## triclinic MgO12V5 (P1)
r²SCAN+U results
effective mass of holes at an angle of 15° to [1−11]: 5.0 m_e
hole effective mass at 18° from the normal to the ac plane: 5.7 m_e
effective mass of holes at an angle of 18° to [10−1]: 14 m_e

## monoclinic Co5La4Ru (C2/m)
r²SCAN results
E_f: -0.07 eV per atom

## triclinic BGGSe (P1)
HSE06 results
calculated smallest direct gap: 2.88 eV
calculated E_g (with SOC): 2.70 eV
observed: BaGa2GeSe6 (R3): band gap 2.38 eV; BaGa2GeSe6 (alloy, R3): band gap 2.22 eV

## monoclinic Cu2In2S3Te (C2)
r²SCAN results
root mean square displacement (RMSD) of Cu along the crystallographic a axis at 298 K: 0.131 Å
b-axis RMS displacement of Cu at 298 K: 0.136 Å
square root of the c-axis mean-square displacement (MSD) of Cu at 298 K: 0.134 Å
root mean square displacement (RMSD) of In along the crystallographic a axis at 298 K: 0.108 Å
b-axis RMS displacement of In at 298 K: 0.108 Å
square root of the c-axis mean-square displacement (MSD) of In at 298 K: 0.110 Å

## tetragonal Hf2N2Ni (I4/mmm)
Eliashberg theory (on r²SCAN's linear response, with PBEsol's spin-orbit correction) results
γ (r2SCAN, with SOC correction if any): 5.09 mJ/(mol K²)
anisotropic Eliashberg T_c (r2SCAN, with any spin-orbit correction): 0.3 K
electron-phonon coupling constant λ: 0.34
T_c (iso. Eliashberg, r2SCAN, incl. any SOC correction): 0.0 K
λ⟨ω²⟩ (r2SCAN, with any SOC correction): 393 meV²
logarithmically averaged phonon energy ħω_log: 21.2 meV

## monoclinic B4BaF2O6 (P2_1/c)
r²SCAN results
E_f: -2.96 eV per atom

## tetragonal Cs2GeI4 (I4/mmm)
PET-OMAD-S (machine-learned potential) results
lowest optical-branch frequency at the BZ center (negative for an imaginary mode): 16.01 cm-1

## orthorhombic GeSe5Sr2Te (Cmc2_1)
r²SCAN+rVV10 results
Ge 4s electron count per atom (filled states): 1.5
mean energy of the filled germanium 4s states measured from the Fermi level: -8.95 eV
Ge 4p electron count per atom (filled states): 2.3
Te 5s electron count per atom (filled states): 1.9
mean energy of the filled tellurium 5s states measured from the Fermi level: -11.87 eV
Te 5p electron count per atom (filled states): 3.5

## monoclinic Cs2Se2SnTe (C2/m)
QSGW with the vertex results
fundamental gap from vertex-corrected quasiparticle self-consistent GW: 3.18 eV
vertex-corrected QSGW direct band gap: 3.38 eV

## PdO2 (R-3m)
r²SCAN+rVV10 results
E_hull: 34 meV per atom
cohesive energy: 3.85 eV per atom
density: 6.72 g/cm3
observed: PdO2 (rutile, P42/mnm): density 7.44 g/cm³ (powder, pycnometric)

## triclinic C4H12N2O13Sr2 (P-1)
r²SCAN+rVV10 results
bulk modulus K: 20 GPa

## rhombohedral LaO6Sc3 (R-3)
PBEsol0+SOC results
calculated lowest direct band-gap energy E_dir: 6.448 eV